RbNdS2 (R-3m); r2SCAN+rVV10; volume per atom 29.0 Å³ per atom [measured: volume = 29.06 Å³/atom (293 K, diffraction)]